Calculated properties

1. germanium oxide (GeO2) (I-4m2): DFT-r2SCAN strongest Raman line 436 cm-1, strongest Raman line percent of area 62, strongest Raman line efficiency 170 ×10⁻⁹ per cm per sr, total Raman efficiency 280 ×10⁻⁹ per cm per sr, mean electronic permittivity 2.50; vs experiment: GeO2 (P42/mnm): electronic permittivity = 4.1 (in the basal plane)
2. Li2PbGeS4 (I-42m): DFT-r2SCAN strongest Raman line 364 cm-1, strongest Raman line percent of area 30, strongest Raman line efficiency 1200 ×10⁻⁹ per cm per sr, total Raman efficiency 4200 ×10⁻⁹ per cm per sr, mean electronic permittivity 6.70
3. praseodymium scandium oxide (PrScO3) (Pnma): DFT-r2SCAN strongest Raman line 434 cm-1, strongest Raman line percent of area 14, strongest Raman line efficiency 67 ×10⁻⁹ per cm per sr, total Raman efficiency 460 ×10⁻⁹ per cm per sr, mean electronic permittivity 4.56
4. W3Se2S4 (P3m1): r2SCAN+rVV10 and r2SCAN strongest Raman line 350 cm-1, strongest Raman line percent of area 44, strongest Raman line efficiency 1600 ×10⁻⁹ per cm per sr, total Raman efficiency 3700 ×10⁻⁹ per cm per sr, mean electronic permittivity 10.60
5. Lu5Y3O12 (I212121): DFT-r2SCAN strongest Raman line 389 cm-1, strongest Raman line percent of area 22, strongest Raman line efficiency 37 ×10⁻⁹ per cm per sr, total Raman efficiency 170 ×10⁻⁹ per cm per sr, mean electronic permittivity 3.82
6. BiB2O4(OH) (P31): DFT-r2SCAN strongest Raman line 159 cm-1, strongest Raman line percent of area 12, strongest Raman line efficiency 89 ×10⁻⁹ per cm per sr, total Raman efficiency 760 ×10⁻⁹ per cm per sr, mean electronic permittivity 3.92
7. La4SiO8 (Pnma): DFT-r2SCAN strongest Raman line 291 cm-1, strongest Raman line percent of area 10, strongest Raman line efficiency 45 ×10⁻⁹ per cm per sr, total Raman efficiency 460 ×10⁻⁹ per cm per sr, mean electronic permittivity 3.91
8. MgCd2S3 (Cmc21): DFT-r2SCAN strongest Raman line 119 cm-1, strongest Raman line percent of area 24, strongest Raman line efficiency 42 ×10⁻⁹ per cm per sr, total Raman efficiency 180 ×10⁻⁹ per cm per sr, mean electronic permittivity 4.74
9. 9R perovskite barium metasilicate: DFT-r2SCAN strongest Raman line 403 cm-1, strongest Raman line percent of area 37, strongest Raman line efficiency 31 ×10⁻⁹ per cm per sr, total Raman efficiency 82 ×10⁻⁹ per cm per sr, mean electronic permittivity 3.66
10. beta-tin(II) tetraborate: DFT-r2SCAN strongest Raman line 135 cm-1, strongest Raman line percent of area 31, strongest Raman line efficiency 85 ×10⁻⁹ per cm per sr, total Raman efficiency 270 ×10⁻⁹ per cm per sr, mean electronic permittivity 3.75
11. ordered AlAs0.5P0.5 (I-42d): DFT-r2SCAN strongest Raman line 350 cm-1, strongest Raman line percent of area 42, strongest Raman line efficiency 290 ×10⁻⁹ per cm per sr, total Raman efficiency 680 ×10⁻⁹ per cm per sr, mean electronic permittivity 7.77